Calculated properties

Crystal & Symmetry & System & Theory & V/N [A^3/atom] & experimental value \\
\hline
Cr2N (dichromium nitride) & #162 & - & PBE+U & 12.2 & volume = 9.97 Å³/atom (diffraction) \\
CaMgO12Pb2Te2 & #35 & - & r2SCAN+rVV10 & 12.6 & - \\
Sr4Ni3PdIn4 & Pm & -2% biaxial strain in the (010) plane & SevenNet-l3i5 (machine-learned potential) & 24.0 & - \\
As2Te3 & P21/m & - & r2SCAN+D4 & 29.6 & As2Te3 (C2/m): volume = 28.25 Å³/atom (diffraction) \\